Computed values

At the DFT-r2SCAN level, Zr$_{2}$IrAl$_{3}$ (P6$_{3}$/mmc) shows an absorptive part of the interband relative permittivity at 3 eV of 16 and an absorptive part of the interband relative permittivity at 5 eV of 9.3.

According to r²SCAN+U, MgZn$_{2}$MnO$_{4}$ (I$\bar{4}$2m) has a T$_{N}$ of 5.3 K, a mean-field ordering temperature of 13 K, a Curie–Weiss temperature of -3.7 K, an energy width of the spin-wave spectrum of 1.7 meV and a fastest spin-wave speed of 0.59 km/s.

At the DFT-r2SCAN level, Ta2Rh2In (I4/mmm) shows a cell length a of 3.132 Å, a lattice constant c of 17.21 Å, a mass density of 13.43 g cm⁻³ and an average nearest-neighbor distance of 2.717 Å.

According to vdW-DF-cx, wurtzite indium(III) nitride has a cell volume per atom of 15.6 Å³/atom. In experiments on InN (P63mc), the volume is 15.39 Å³/atom (diffraction).

According to DFT-r2SCAN, YAl3 (P63/mmc) has a C$_{abs}$/V of a small sphere in water (400–700 nm) of 10 μm²/μm³ and a C$_{abs}$/V of a small sphere in water (700–1350 nm) of 3.9 μm²/μm³.

According to DFT-r2SCAN, LaPtZnGa$_{2}$ (Imm2) has a main component V$_{zz}$ of the EFG tensor at La of 10.2 ×10²¹ V/m², a La-site field-gradient asymmetry parameter of 0.17, a La quadrupolar coupling constant C$_{Q}$ (absolute value) of 50.7 MHz, a position of the highest-frequency peak in the lanthanum NQR spectrum of 10.8 MHz, a main component V$_{zz}$ of the EFG tensor at Zn of 3.37 ×10²¹ V/m² and a Zn-site field-gradient asymmetry parameter of 0.24.

At the DFT-r2SCAN level, CaMn$_{2}$C$_{2}$ (Fddd) shows an enthalpy of formation of -0.11 eV atom⁻¹.

At the r²SCAN with HSE06 band edges level, a copper interstitial (Cu$_{i}$) in CuNb$_{3}$O$_{8}$ (P2$_{1}$/c) (growth conditions most conducive to defect formation) (remark: further charges may be stable) shows a defect formation enthalpy with the Fermi energy at midgap of 1.70 eV.